delafossite silver indium oxide, -2% biaxial strain parallel to (11-20) / PBEsol / calculated smallest direct gap: 1.139 eV; vs measured: unstrained AgInO2 (3-layer polytype, R-3m): smallest direct gap = 3.0 eV (powder, diffuse reflectance)